Simulation summary

| compound | space group | expt. | theory | result |
|---|---|---|---|---|
| Ag1 Rh1 Te4 | P2/m | - | PBEsol+DMFT | electronic heat capacity coefficient γ 4.992 mJ/(mol K²) |
| Co1 P1 Ta1 | Pnma | - | DFT (r2SCAN) | energy above hull 0.0 meV/atom; cohesive energy 6.16 eV/atom; states at Fermi level 0.43 per eV per atom; unenhanced Sommerfeld coefficient 3.03 mJ/(mol K²); density 11.97 g/cm³; formation energy with spin-orbit coupling -0.798 eV/atom |
| Au1 Pd1 Sn1 | F-43m | - | PBEsol+DMFT | electronic heat capacity coefficient γ 3.165 mJ/(mol K²) |
| Au4 Ba8 Pt1 | R-3m | - | DFT (r2SCAN) | energy above hull 22 meV/atom; cohesive energy 3.39 eV/atom; states at Fermi level 0.58 per eV per atom; unenhanced Sommerfeld coefficient 17.8 mJ/(mol K²); density 5.99 g/cm³; formation energy with spin-orbit coupling -0.635 eV/atom |
| F5 In2 Mn1 | Pbcn | - | r2SCAN+U | energy above hull 130 meV/atom; states at Fermi level 0.21 per eV per atom; unenhanced Sommerfeld coefficient 3.92 mJ/(mol K²); density 4.62 g/cm³ |
| Ca1 La1 Ni2 P2 | P-3m1 | - | DFT (r2SCAN) | energy above hull 0.0 meV/atom; cohesive energy 4.84 eV/atom; states at Fermi level 0.33 per eV per atom; unenhanced Sommerfeld coefficient 4.68 mJ/(mol K²); density 5.38 g/cm³ |
| tetragonal yttrium(III) phosphate (YPO4) | - | linear thermal expansion coefficient = 5.7 10⁻⁶/K (zircon, 298 to 1273 K, dilatometer), linear thermal expansion coefficient = 5.9 10⁻⁶/K (zircon, along c, 293 to 793 K, high-temperature XRD), heat capacity = 99.24 J/(mol K) (298.15 K, experimental value quoted from Gavrichev et al. 2010), standard entropy = 93.84 J/(mol K) (298.15 K, experimental value quoted from Gavrichev et al. 2010) | PET-OMAD-S (machine-learned potential) | mean linear thermal expansion coefficient at 300 K 4.669 10⁻⁶/K; thermal expansion coefficient across the c axis at 300 K 4.259 10⁻⁶/K; thermal expansion coefficient along the c axis at 300 K 5.490 10⁻⁶/K; mean Grüneisen parameter at 300 K 0.826; heat capacity at constant pressure at 300 K 101.22 J/(mol K); entropy at 298.15 K 94.68 J/(mol K) |
| Ga6 Nb1 Zr1 | P4/mmm | - | DFT (r2SCAN) | energy above hull 4 meV/atom; cohesive energy 4.07 eV/atom; states at Fermi level 0.17 per eV per atom; unenhanced Sommerfeld coefficient 3.12 mJ/(mol K²); density 7.63 g/cm³ |
| Ba2 Cu1 Ga3 Sn4 | P-4m2 | - | DFT (r2SCAN) | energy above hull 61 meV/atom; cohesive energy 3.36 eV/atom; states at Fermi level 0.33 per eV per atom; unenhanced Sommerfeld coefficient 7.8 mJ/(mol K²); density 6.46 g/cm³; formation energy with spin-orbit coupling -0.403 eV/atom |
| Y4RuPd2 | R-3m | - | DFT (r2SCAN) | energy above hull 62 meV/atom; cohesive energy 5.04 eV/atom; states at Fermi level 0.51 per eV per atom; unenhanced Sommerfeld coefficient 8.40 mJ/(mol K²); density 6.77 g/cm³ |
| SrCu4Ag8 | I4/mmm | - | DFT (r2SCAN) | energy above hull 51 meV/atom; cohesive energy 3.13 eV/atom; states at Fermi level 0.29 per eV per atom; unenhanced Sommerfeld coefficient 9.0 mJ/(mol K²); density 9.05 g/cm³ |
| Ca2ZnSb2 | Ibam | - | r2SCAN+rVV10 | vibrational entropy (50 K) 26.5 J/(mol K); vibrational entropy (100 K) 77.0 J/(mol K); vibrational entropy (200 K) 150.5 J/(mol K); vibrational entropy (298 K) 197.5 J/(mol K); vibrational entropy (600 K) 283.0 J/(mol K); vibrational entropy (1000 K) 346.5 J/(mol K) |
| S3 Sr1 Te1 | Pna2_1 | - | r2SCAN+rVV10 | isochoric heat capacity (50 K) 45.0 J/(mol K); isochoric heat capacity (100 K) 80.5 J/(mol K); isochoric heat capacity (200 K) 108.0 J/(mol K); isochoric heat capacity (298 K) 116.5 J/(mol K); isochoric heat capacity (600 K) 122.5 J/(mol K); isochoric heat capacity (1000 K) 124.0 J/(mol K) |
| Pt2 Rh1 Ta1 | P4/mmm | - | DFT-PBEsol | lowest optical phonon at the zone centre (negative if imaginary) 97.43 cm⁻¹; mean linear thermal expansion coefficient at 300 K 7.859 10⁻⁶/K; mean Grüneisen parameter at 300 K 2.602; heat capacity at constant pressure at 300 K 98.84 J/(mol K); entropy at 298.15 K 149.44 J/(mol K) |
| Bi2 Ca1 La2 | P4/mbm | - | r2SCAN, harmonic, at constant volume | harmonic heat capacity at 298 K by r2SCAN 122.0 J/(mol K) |
| Ga2 Ir1 La2 | C2/m | - | DFT (r2SCAN) | energy above hull 52 meV/atom; cohesive energy 4.91 eV/atom; states at Fermi level 0.75 per eV per atom; unenhanced Sommerfeld coefficient 8.80 mJ/(mol K²); density 8.13 g/cm³; formation energy with spin-orbit coupling -0.766 eV/atom |